Calculated properties

Calculations on rubidium cobalt trichloride (P63/mmc) with HSE06 yield an electronic contribution to the dielectric constant of 2.94, an optical index n of 1.72, a Δn of 0.073, a below-gap reflectance of 0.069 and an α_el of 11.6 Å³ per formula unit. Experimentally, it has a refractive index of 1.74 (at 589 nm, along c, grain immersion in white light).
With r2SCAN, we obtain for La2Pd2Sn (Immm) a 5s orbital population per Sn atom (occupied states) of 1.3, a centroid of the occupied Sn 5s PDOS (E_F = 0) of -7.54 eV, a 5p orbital population per Sn atom (occupied states) of 2.9 and a centroid of the occupied Sn 5p PDOS (E_F = 0) of -2.21 eV.
With PBEsol, we obtain for Ca2YAgSe4 (P2/m) an electron effective mass m* of 0.41 m_0.
Calculations on CrVAsO6 (P42nm) with HSE06 yield a largest absolute integrated magnetization in any Cr atomic sphere of 2.40 μ_B and a largest absolute integrated magnetization in any V atomic sphere of 0.82 μ_B.
With r2SCAN+U, we obtain for CrSnSbO6 (P42nm) (T/K = 600) a lattice contribution to the thermal conductivity of 15 W m⁻¹ K⁻¹, a monoisotopic lattice thermal conductivity of 15 W m⁻¹ K⁻¹, a lattice thermal conductivity of a polycrystal with 100 nm grains of 8.9 W m⁻¹ K⁻¹, a lattice heat diffusivity of 4.4 mm²/s, a volumetric heat capacity at constant volume of 3.35 MJ/(m³ K) and a heat-capacity-weighted anharmonic linewidth (% of frequency) of 1.6.
With r2SCAN+rVV10 with HSE06 band edges, we obtain for a V_{S} center in PtN2S2 (C2/m) a number of unpaired electrons (q = +1) of 1, a number of unpaired electrons (q = 0) of 0.00, a number of unpaired electrons (q = -1) of 1 and a number of unpaired electrons (q = -2) of 2.
With PBEsol, we obtain for a Si_{B} center in Ca2BN2F (Pnma) (1/8 substitution) a substitutional energy of 2.95 eV.
Calculations on ferric titanate (C2/c) with r2SCAN+U yield a single-crystal elastic constant C44 of 97.1 GPa, a single-crystal elastic constant C55 of 91.7 GPa, a single-crystal elastic constant C66 of 86.0 GPa, a single-crystal elastic constant C15 of 32.2 GPa, a single-crystal elastic constant C25 of 14.7 GPa and a single-crystal elastic constant C35 of -11.5 GPa.
Calculations on RuAsTe (P21) with r2SCAN shifted to the HSE06 gap yield a calculated absorption onset relative to the band gap of 0.22 eV, a direct-transition absorption onset at α = 10 × 10⁴ cm⁻¹ of 1.79 eV, a direct contribution to the absorption coefficient at 589 nm of 21 per μm and an ideal solar cell efficiency for a 0.5 μm thick absorber with direct absorption only of 24.6 %.
Calculations on V5WRu4 (P4/mmm) with LDA yield an electronic DOS in a window of about ±0.2 eV centered on the Fermi energy of 1.258 states/eV per atom.
Calculations on V2Al5Ge5 (Cmcm) with r2SCAN yield an avg. Bader vol. (V) of 11.3 Å^3, an avg. Bader vol. (Al) of 9.5 Å^3 and an avg. Bader vol. (Ge) of 25.2 Å^3.
Calculations on C9H8BrNO (P-1) with TASK yield a reciprocal of the direction-averaged inverse hole effective mass of 3.646 m_0.